I<sub>2</sub>O<sub>5</sub> in #15 by r²SCAN+D4 → cell volume per atom 16.5 Å³ per atom
V<sub>8</sub>O<sub>9</sub> in #2 by r²SCAN+U → cell volume per atom 10.2 Å³ per atom
AlBNAs in #160 by GGA-PBEsol → cell volume per atom 12.3 Å³ per atom
cubic perovskite CsSnF<sub>3</sub> by r²SCAN → cell volume per atom 21.2 Å³ per atom; vs lab value: CsSnF3 (P21/c): volume = 22.72 Å³/atom (296 K, diffraction)